{"formula": "VMoNi10", "sg": "P-1", "xc": "DFT-PBEsol", "computed bandgap energy [eV]": 0.0}
{"formula": "Y4NbN5", "sg": "I4", "case": "(110) surface, 10.6 Å film", "xc": "HSE12s+SOC", "computed bandgap energy [eV]": 0.0}
{"formula": "MgTiVN3", "sg": "P63mc", "xc": "DFT-r2SCAN", "computed bandgap energy [eV]": 0.0}
{"formula": "HgAg2GeSeS3", "sg": "Pc", "xc": "an optimally tuned hybrid with spin-orbit coupling", "computed bandgap energy [eV]": 1.6}
{"formula": "Ni2WTiSi2", "sg": "P21/m", "case": "P = 5 GPa", "xc": "LAK", "computed bandgap energy [eV]": 0.0}
{"formula": "Cu2BaSiTe4", "sg": "I222", "xc": "DFT-HSE06", "computed bandgap energy [eV]": 0.6}
{"formula": "CuAgCaSi2", "sg": "F222", "xc": "DFT-HSE06", "computed bandgap energy [eV]": 0.0}
{"formula": "Mn5Co6Ga", "sg": "P-3m1", "xc": "DFT-r2SCAN", "computed bandgap energy [eV]": 0.0}
{"formula": "Ba7In(BO3)6", "sg": "R-3", "xc": "DFT-HSE06", "computed bandgap energy [eV]": 0.0}
{"formula": "Li4B9S9", "sg": "P-1", "xc": "DFT-HSE06", "computed bandgap energy [eV]": 3.7}
{"formula": "Sr2Ag4Sn3Bi", "sg": "P-4m2", "xc": "DFT-r2SCAN", "computed bandgap energy [eV]": 0.0}
{"formula": "GaYBa2Te5", "sg": "Cmc21", "xc": "B3LYP", "computed bandgap energy [eV]": 1.6, "experiment": "band gap 1.08 eV (powder, diffuse reflectance)"}
{"formula": "Zr2Si (dizirconium silicide)", "sg": "I4/mcm", "case": "uniaxial strain ε = -1.2% along [110]", "xc": "vdW-DF-C09", "computed bandgap energy [eV]": 0.0, "experiment": "unstrained Zr2Si (tetragonal, I4/mcm): band gap 0 eV (metallic, no gap)"}
{"formula": "Mg2LaPN4", "sg": "I-42m", "xc": "DFT-HSE06", "computed bandgap energy [eV]": 3.8}
{"formula": "SnZnMg", "sg": "P63mc", "xc": "DFT-HSE06", "computed bandgap energy [eV]": 0.0}
{"formula": "GeSi10C5", "sg": "P3m1", "case": "at 4 GPa", "xc": "vdW-DF3-opt2", "computed bandgap energy [eV]": 0.0}